{"compound": "cubic Cd1 Se4 Zn3", "space_group": "P-43m, No. 215", "system": "(210) facet, terminated by Cd (out of CdZn), with Se, a half-occupied layer of Zn and Se beneath, from the bulk band edges", "method": "hybrid DFT (HSE06)", "surface ionization energy [eV]": 5.74}
{"compound": "hexagonal P1 Rb1 Zn1", "space_group": "P6_3/mmc, No. 194", "method": "PET-OMat-S (machine-learned potential)", "remark": "without LO-TO splitting", "top zone-centre optical mode [1/cm]": 296}
{"compound": "hexagonal Sc5 Si3", "space_group": "P6_3/mcm, No. 193", "method": "hybrid DFT (HSE06)", "formation energy [eV per atom]": -0.83, "experimental value": "formation enthalpy = -719.1 kJ/mol, or -0.9316 eV/atom (solute-solvent drop calorimetry at 1473 K)"}
{"compound": "Rb2TmYSe4", "space_group": "P2/m", "method": "r2SCAN+rVV10", "remark": "4f levels left out", "convex hull distance ΔE_hull [meV/atom]": 1, "density [g/cm³]": 5.21}
{"compound": "Na2YMnSe4", "space_group": "P2/m", "method": "DFT (r2SCAN)", "resistivity–mean free path product along the worst axis [×10⁻¹⁶ Ω m²]": 143, "spin polarization of the current [%]": 100}
{"compound": "Ba2Sr2P2O", "space_group": "I4/mmm", "method": "mTASK", "calculated smallest direct gap [eV]": 2.089}
{"compound": "TiCo", "space_group": "Pm-3m", "method": "DFT (r2SCAN)", "density of states within about 0.4 eV of the Fermi energy [states/eV per atom]": 0.598, "electron spin polarization in an energy window around EF [%]": 64.19, "largest atomic spin magnetic moment [μ_B]": 1.394}
{"compound": "monoclinic Sb1 Sc3 Se2", "space_group": "C2/c, No. 15", "method": "r2SCAN, intrinsic part, bands filled at 300 K", "spin Hall conductivity (r2SCAN) [ħ/e S/cm]": -18, "unconventional spin Hall conductivity (r²SCAN, spin polarisation along the spin flow) [ħ/e S/cm]": 34}
{"compound": "monoclinic Ga1 In2 P3 Y6", "space_group": "C2/m, No. 12", "system": "+1% biaxial strain in the (010) plane", "method": "PET-OMat-S (machine-learned potential)", "frequency of the lowest Γ-point optical mode (negative values denote imaginary frequencies) [1/cm]": 46.12}
{"compound": "monoclinic Ga2 O4 Sr1", "space_group": "P2_1/c, No. 14", "system": "Sr interstitial, in the growth that favours it most", "method": "r2SCAN with HSE06 band edges", "remark": "further charges may be stable", "energy of defect formation with the Fermi level at the gap centre [eV]": -1.20}
{"compound": "tetragonal Al1 Fe2", "space_group": "I4/mmm, No. 139", "system": "(110) facet, 10.1 Å film", "method": "SevenNet-l3i5 (machine-learned potential)", "surface energy [J m-2]": 1.69}
{"compound": "rhombohedral Mg1 Mn2 O6 Sn1", "space_group": "R3, No. 146", "method": "r2SCAN+U", "V/N [Å³ per atom]": 10.8}